Simulation summary

* WMoS4 (Pnma): r2SCAN+rVV10 mean atomic volume 18 Å³ per atom
* Mo4Ir2PtAg (Pmm2), (001) biaxial strain, ε = +2.25%: PBEsol mean atomic volume 15 Å³ per atom
* RbCs2P (Fm-3m): LDA mean atomic volume 35 Å³ per atom
* Ca2Pt4AlGe3 (P-4m2): r2SCAN mean atomic volume 19 Å³ per atom
* CdSiF6 (R-3), (10-10) biaxial strain, ε = +1%: HSE06 mean atomic volume 14 Å³ per atom
* MgAl2Ti5N9H2 (R3m): r2SCAN mean atomic volume 10 Å³ per atom
* TiN (F-43m): SCAN+rVV10 mean atomic volume 12 Å³ per atom [observed: TiN (Fm-3m): volume 9.49 Å³/atom (diffraction)]
* Fe4AuAl5 (P4/mmm): r2SCAN mean atomic volume 13 Å³ per atom
* CsSe3 (P-1), +0.8% [001] uniaxial strain: r2SCAN mean atomic volume 36 Å³ per atom
* NaMo6Br13 (P-1): r2SCAN+U+rVV10 mean atomic volume 28 Å³ per atom [observed: volume 27.45 Å³/atom (diffraction)]
* SrCaPdO3 (Imm2): r2SCAN mean atomic volume 14 Å³ per atom
* HfB12 (Fm-3m): PBEsol mean atomic volume 8 Å³ per atom
* La3PdAg (P-1): r2SCAN mean atomic volume 29 Å³ per atom
* alpha-Zr (P63/mmc): BLYP mean atomic volume 24 Å³ per atom [observed: volume 23.28 Å³/atom (diffraction)]
* LaZrO2 (P-4m2): r2SCAN mean atomic volume 18 Å³ per atom
* Cu2B2S3Se (C2): PBEsol mean atomic volume 14 Å³ per atom
* Rb3KIn4Bi4H4 (R3m): r2SCAN mean atomic volume 32 Å³ per atom
* Li4PtHgGe2 (P-4m2): r2SCAN mean atomic volume 15 Å³ per atom
* VTi2SiC4 (P3m1): WC mean atomic volume 12 Å³ per atom
* Zr2HgAl (Cmmm): PET-OMat-S (machine-learned potential) mean atomic volume 21 Å³ per atom
* MgAg2Zn6 (Immm): r2SCAN mean atomic volume 16 Å³ per atom
* Sc3Ni8Cu (R3m): r2SCAN mean atomic volume 13 Å³ per atom
* Sr3SiP4 (Pnma): r2SCAN mean atomic volume 25 Å³ per atom
* Mg2HfGeO6 (R3), R3 order with 23% unlike pairs: HSE06 mean atomic volume 11 Å³ per atom
* CaCu2SiTe4 (I-42m): r2SCAN+D4 mean atomic volume 29 Å³ per atom
* paratellurite (TeO2): HSEsol mean atomic volume 14 Å³ per atom [observed: volume 14.70 Å³/atom (diffraction)]
* beta-RhBi2: r2SCAN+D4 mean atomic volume 26 Å³ per atom [observed: RhBi2 (P21/c): volume 24.14 Å³/atom (diffraction)]
* BiScSbO6 (P-31c): r2SCAN mean atomic volume 13 Å³ per atom
* PdNO2F6 (Cmmm), at p = 1.5 GPa: r2SCAN+D3(BJ) mean atomic volume 12 Å³ per atom
* PaFeNiH6 (P-6m2): r2SCAN mean atomic volume 8 Å³ per atom
* Cu3Au-type VPt3, -3% [001] uniaxial strain: GAM mean atomic volume 15 Å³ per atom [observed: unstrained VPt3 (Pm-3m): volume 14.59 Å³/atom (diffraction)]
* Al4GaP3As2 (Cm): PET-MAD-S 1.6 (machine-learned potential) mean atomic volume 21 Å³ per atom